GeLa4P2S (space group P2/m, #10) was studied in r2SCAN+rVV10, where its ΔE_hull equals 28 meV/atom, its atomisation energy per atom equals 5.68 eV/atom, its DOS(EF) equals 0.15 per eV per atom, its Sommerfeld parameter γ from the bare DOS at EF equals 2.72 mJ/(mol K²) and its ρ equals 5.39 g/cm³.
Within r²SCAN, Mg5Ni (space group C2/m, #12) is found to have a ΔE_hull of 40 meV/atom, an atomisation energy per atom of 2.22 eV/atom, a DOS(EF) of 0.32 per eV per atom, a Sommerfeld parameter γ from the bare DOS at EF of 4.56 mJ/(mol K²) and a ρ of 2.59 g/cm³.
Within PBEsol+DMFT, B2Rh2Sr (space group Fddd, #70) is found to have a Sommerfeld constant of 2.275 mJ/(mol K²).
Within r²SCAN, ordered Hf0.5Zr0.5Al (space group P4/mmm, #123) is found to have a ΔE_hull of 82 meV/atom, an atomisation energy per atom of 5.24 eV/atom, a DOS(EF) of 0.65 per eV per atom, a Sommerfeld parameter γ from the bare DOS at EF of 3.06 mJ/(mol K²), a ρ of 7.11 g/cm³ and a formation energy with SOC of -0.435 eV/atom.
Bi4FLa4O3S8 (space group I-42m, #121) was studied in r2SCAN+rVV10, where its ΔE_hull equals 2 meV/atom, its atomisation energy per atom equals 5.10 eV/atom, its DOS(EF) equals 0.19 per eV per atom, its Sommerfeld parameter γ from the bare DOS at EF equals 8.8 mJ/(mol K²), its ρ equals 6.41 g/cm³ and its formation energy with SOC equals -2.010 eV/atom.
Fe2MgNiSc4 (space group I4/mmm, #139) (double counting: fixed, bands: pbesol, kelvin: 600) was studied in PBEsol+DMFT at 600 K with a fixed double counting, where its magnetic-ion contribution to the states at the poorer edge of the DMFT gap (0 if there is no gap or a wide band sets it) equals 0.00 % and its electronic heat capacity coefficient by DMFT equals 46.4 mJ/(mol K²).
Fe9LuY2 (space group R-3m, #166) was studied in PBEsol+DMFT, where its Sommerfeld constant equals 320.5 mJ/(mol K²).
Within harmonic phonons (r2SCAN+U, with PBEsol+U's Born charges), Rb2NpO4 (space group I4/mmm) is found to have an upper limit over lower limit of the lowest-frequency gap in the r2SCAN+U phonon spectrum (set to 1 without a gap) of 1.07, a zero-point energy (r2SCAN+U) of 45.9 meV/atom, a vibrational entropy at 298 K (r2SCAN+U) of 207.9 J/(mol K) and a phonon heat capacity at 298 K in the harmonic approximation (r2SCAN+U) of 150.5 J/(mol K).
Al3NiPt2 (space group P-4m2, #115) was studied in PBEsol+DMFT, where its Sommerfeld constant equals 9.558 mJ/(mol K²).
As2CdCs2Na (space group Ibam, #72) was studied in r2SCAN+rVV10, where its ΔE_hull equals 56 meV/atom, its atomisation energy per atom equals 2.21 eV/atom, its DOS(EF) equals 0.50 per eV per atom, its Sommerfeld parameter γ from the bare DOS at EF equals 7.14 mJ/(mol K²) and its ρ equals 4.67 g/cm³.
OTi6 (space group P-31m, #162) (uniaxial [0001] strain of +3.6%) was studied in PBEsol+DMFT, where its Sommerfeld constant equals 15.785 mJ/(mol K²).
Within PBEsol+DMFT, CoFe2Ge8Ni (space group Immm, #71) is found to have a Sommerfeld constant of 33.20 mJ/(mol K²).
MoNbPt6 (space group P4/mmm, #123) was studied in PBEsol+DMFT, where its Sommerfeld constant equals 42.616 mJ/(mol K²).
FeMnO6Sb (space group P4_2nm, #102) was studied in r2SCAN+U, where its heat capacity at constant volume (50 K) equals 12.6 J/(mol K), its heat capacity at constant volume (100 K) equals 50.4 J/(mol K), its heat capacity at constant volume (200 K) equals 120.6 J/(mol K), its heat capacity at constant volume (298 K) equals 161.1 J/(mol K), its heat capacity at constant volume (600 K) equals 204.3 J/(mol K) and its heat capacity at constant volume (1000 K) equals 216.9 J/(mol K).
TiMoReS6 (space group Cm) (at 4.5 GPa) was studied in PBEsol+DMFT, where its Sommerfeld constant equals 4.689 mJ/(mol K²).
Within r²SCAN, AlMo4V5 (space group P4/mmm, #123) is found to have a ΔE_hull of 33 meV/atom, an atomisation energy per atom of 5.11 eV/atom, a DOS(EF) of 0.54 per eV per atom, a Sommerfeld parameter γ from the bare DOS at EF of 12.6 mJ/(mol K²) and a ρ of 7.69 g/cm³.
Sr3AuSi2 (space group Pnma) was studied in r²SCAN, where its ΔE_hull equals 98 meV/atom, its atomisation energy per atom equals 3.57 eV/atom, its DOS(EF) equals 0.51 per eV per atom, its Sommerfeld parameter γ from the bare DOS at EF equals 7.20 mJ/(mol K²), its ρ equals 4.82 g/cm³ and its formation energy with SOC equals -0.552 eV/atom.
ordered Pd3Te0.5Se0.5 (space group Amm2, #38) was studied in r²SCAN, where its ΔE_hull equals 65 meV/atom, its atomisation energy per atom equals 3.86 eV/atom, its DOS(EF) equals 0.46 per eV per atom, its Sommerfeld parameter γ from the bare DOS at EF equals 4.32 mJ/(mol K²), its ρ equals 10.62 g/cm³ and its formation energy with SOC equals -0.182 eV/atom.
Within GGA-PBEsol, Cd2MgSe3 (space group P-3m1, #164) is found to have an absolute entropy at 298.15 K of 252.00 J/(mol K).
C3Nb2 (space group Cmcm, #63) was studied in PBEsol+DMFT, where its Sommerfeld constant equals 4.080 mJ/(mol K²).
Within PBEsol+DMFT, CaGaGeRh3 (space group P-6m2, #187) is found to have a Sommerfeld constant of 6.828 mJ/(mol K²).
Within PBEsol+DMFT, Cu2Ga3NiZr3 (space group P-62m, #189) is found to have a Sommerfeld constant of 10.431 mJ/(mol K²).
Within r²SCAN, CoGaZr4 (space group P4/mcc, #124) is found to have a ΔE_hull of 51 meV/atom, an atomisation energy per atom of 5.37 eV/atom, a DOS(EF) of 1.02 per eV per atom, a Sommerfeld parameter γ from the bare DOS at EF of 14.40 mJ/(mol K²) and a ρ of 7.02 g/cm³.
AlInN4Sc2 (space group Cmmm, #65) was studied in GGA-PBEsol, where its min. optical phonon freq. at Γ (imag. as negative) equals 137.2 cm⁻¹, its average linear CTE at 300 K equals 9.277 ppm/K, its mode-averaged Grüneisen parameter at T = 300 K equals 1.965, its molar heat capacity at constant pressure and 300 K equals 157.28 J/(mol K) and its absolute entropy at 298.15 K equals 139.28 J/(mol K).
Within PBEsol+DMFT, Y3Rh2Zn3 (space group P-62m) is found to have a Sommerfeld constant of 16.608 mJ/(mol K²).
Within PBEsol+DMFT, the (110) facet of Al2FeRh (space group P4/mmm, #123) (8.2 Å thick layer) is found to have a Sommerfeld constant of 50.76 mJ/(mol K²).
Within r²SCAN, MgRh2In2 (space group P4/mbm) is found to have a ΔE_hull of 69 meV/atom, an atomisation energy per atom of 3.95 eV/atom, a DOS(EF) of 0.35 per eV per atom, a Sommerfeld parameter γ from the bare DOS at EF of 4.10 mJ/(mol K²) and a ρ of 8.55 g/cm³.
CrH16C8O2Br2 (space group P-1, #2) was studied in r2SCAN+rVV10, where its heat capacity at constant volume (50 K) equals 78 J/(mol K), its heat capacity at constant volume (100 K) equals 145 J/(mol K), its heat capacity at constant volume (200 K) equals 203 J/(mol K), its heat capacity at constant volume (298 K) equals 258 J/(mol K), its heat capacity at constant volume (600 K) equals 423 J/(mol K) and its heat capacity at constant volume (1000 K) equals 545 J/(mol K).
In the lab, CdP2 (P43212) shows a heat capacity of 68.19 J/(mol K) (300 K). Within r²SCAN, CdP2 (space group Pna21) is found to have a min. optical phonon freq. at Γ (imag. as negative) of 57.55 cm⁻¹, an average linear CTE at 300 K of 6.404 ppm/K, a mode-averaged Grüneisen parameter at T = 300 K of 0.774, a molar heat capacity at constant pressure and 300 K of 65.85 J/(mol K) and an absolute entropy at 298.15 K of 88.14 J/(mol K).
Within r²SCAN, BaCu3Ga2 (space group Cmcm, #63) is found to have a ΔE_hull of 42 meV/atom, an atomisation energy per atom of 3.48 eV/atom, a DOS(EF) of 0.44 per eV per atom, a Sommerfeld parameter γ from the bare DOS at EF of 6.24 mJ/(mol K²) and a ρ of 7.03 g/cm³.
Within r²SCAN, BaSnF6 (space group R-3) is found to have a vib. entropy (50 K) of 24.0 J/(mol K), a vib. entropy (100 K) of 72.8 J/(mol K), a vib. entropy (200 K) of 157.6 J/(mol K), a vib. entropy (298 K) of 221.6 J/(mol K), a vib. entropy (600 K) of 348.8 J/(mol K) and a vib. entropy (1000 K) of 448.0 J/(mol K).
Within PBEsol+DMFT, the (100) facet of CrPd8 (space group I4/mmm, #139) (4.1 Å thick layer) (remark: not the ground state) is found to have a Sommerfeld constant of 101.88 mJ/(mol K²).